DFT results

* cesium ytterbium bismuth phosphide (Cs$_2$Yb$_2$BiP) in P4mm: r2SCAN+rVV10 Cs 5p PDOS per atom integrated over occupied states 5.9, occupied Cs 5p band center relative to the valence band maximum -10.86 eV, Yb 5d PDOS per atom integrated over occupied states 1.5, Yb 4f PDOS per atom integrated over occupied states 13.9, occupied Yb 4f band center relative to the valence band maximum -0.08 eV, Bi 6s PDOS per atom integrated over occupied states 1.6
* bixbyite yttrium oxide, Si substituting for Y next to Si substituting for Y: r2SCAN metastable E(2+/+) - E$_{VBM}$ 3.92 eV
* 413 MAX phase Ti$_4$AlN$_3$: PBEsol cell volume per atom 11.1 Å3/atom [experiment: volume 11.33 Å³/atom (diffraction)]
* manganese gallium selenide(0 0 1) slab in P$\bar{4}$2m, terminated by a half-occupied layer of Mn, with 2 Se beneath: r2SCAN+rVV10 calculated E$_g$(surface) 0.63 eV
* barium uranium oxide (BaU$_4$O$_{10}$) in I4/mmm: r2SCAN+U real permittivity ε′ at 633 nm 4.9, optical dielectric constant (imaginary part, 633 nm) 0.87
* potassium plutonium oxide (K$_2$PuO$_3$) in C2/m: r2SCAN electron effective mass along a 4.9 mₑ
* SrCeCuSeS$_2$ in Cmcm: r2SCAN hull distance 14 meV per atom, cohesive energy of the solid 4.89 eV atom⁻¹, mass density 4.85 g/cm3
* rubidium potassium calcium arsenide (RbKCa$_2$As$_2$) in P4mm: r2SCAN+rVV10 cell volume per atom 33.6 Å3/atom